Calculated properties

[LDA] rock-salt manganese monoxide: ΔHf = -1.19 eV/atom; vs experimental value: formation enthalpy -385 kJ/mol (cubic, 298 K)
[r²SCAN] K3Ta2O7 in I4/mmm, #139: ΔHf = -2.60 eV/atom
[HSE06] CoNi7 in Fm-3m, #225 (remark: doubtful): ΔHf = -0.08 eV/atom
[r²SCAN+U] Sr2FeTiO6 in Fm-3m, #225: ΔHf = -2.81 eV/atom
[r²SCAN] Sr2TiO4 in P21/c: ΔHf = -3.31 eV/atom; vs experimental value: Sr2TiO4 (I4/mmm): formation enthalpy -2288 kJ/mol (298 K, Kubaschewski's thermochemical tables)
[r²SCAN+SOC] Sc2Se in P6_3/mmc, #194 (remark: doubtful: it includes the strain energy of another functional's geometry): ΔHf = -1.13 eV/atom
[MACE-MPA-0 (machine-learned potential)] CsIn3Br4 in Cmmm, #65: ΔHf = -1.06 eV/atom
[r²SCAN] Zr2FeP2 in C2/m: ΔHf = -1.17 eV/atom
[PBEsol] lead metaniobate (PbNb2O6) in C2/m, #12: ΔHf = -2.42 eV/atom
[r²SCAN] BeCd2SSe2 in Imm2, #44: ΔHf = -0.77 eV/atom
[r²SCAN] LaNiRh2B in P4/mmm, #123: ΔHf = -0.62 eV/atom
[r²SCAN] YScNi in P2_1/m, #11: ΔHf = -0.28 eV/atom
[HSE06+D3] zinc-blende BeSe in F-43m: ΔHf = -0.93 eV/atom
[optB86b-vdW] CrRh4NiZn2 in P4/mmm (remark: doubtful: it includes the strain energy of another functional's geometry): ΔHf = -0.12 eV/atom
[vdW-DF-cx] Na5Ca2LaN2 in P-3m1, #164: ΔHf = -0.55 eV/atom
[PBEsol] BaLaFeRuO6 in P-421m: ΔHf = -2.19 eV/atom
[r²SCAN+rVV10] Y2ZnAs2Se in R3m, #160: ΔHf = -1.49 eV/atom
[AM05] TiCu5 in Cmmm, #65 (remark: doubtful: it includes the strain energy of another functional's geometry): ΔHf = 0.02 eV/atom
[r²SCAN] KClO4 in Pnma: ΔHf = -0.71 eV/atom; vs experimental value: formation enthalpy -433.5 kJ/mol (orthorhombic, 298 K)
[PBEsol] V4Ir6AlIn in I4/mmm: ΔHf = -0.47 eV/atom
[LDA] Pb6S3Se2Te in P3m1, #156 (remark: doubtful: it includes the strain energy of another functional's geometry): ΔHf = -0.36 eV/atom
[r²SCAN] Mn3Co4Ge6 in Cmm2, #35: ΔHf = -0.08 eV/atom
[BEEF-vdW] monoclinic zinc diarsenide: ΔHf = -0.15 eV/atom; vs experimental value: formation enthalpy -0.145 eV/atom (298 K)
[RPA@r²SCAN] MgCrO2 in P4/mmm, #123 (remark: not the ground state): ΔHf = -2.24 eV/atom